Simulation summary

| crystal | space group | lab value | method | bulk modulus [GPa] |
|---|---|---|---|---|
| IrAgZnGa | F4̄3m | - | DFT (r2SCAN) | 168 |
| Sr2Au | Fm-3m | - | N12 | 23 |
| CuNiFe₂Cr₈S₁₆ | R3m | - | DFT (r2SCAN) | 94 |
| Fe₄₇NiGe₁₆ | I4/mmm | - | DFT (r2SCAN) | 165 |
| MnGa2Se4 | I-4 | bulk modulus 44 GPa (low-pressure tetragonal phase, high-pressure X-ray diffraction) | DFT (r2SCAN) | 39 |
| La3Rh7P2 | Cmmm | - | DFT (r2SCAN) | 146 |
| TiZnSb | P4/nmm | - | DFT (r2SCAN) | 88 |
| Zr₄PdCd | P4/mmm | - | DFT (r2SCAN) | 110 |
| ScMgFe₂Ir₄ | P4/mmm | - | DFT (r2SCAN) | 209 |
| NiCo₂Pt | P4/mmm | - | SevenNet-l3i5 (machine-learned potential) | 226 |
| Ta₃W₂Mo₄ | I4/mmm | - | r2SCAN+rVV10 | 268 |
| V2NiRu | P4/mmm | - | DFT (r2SCAN) | 218 |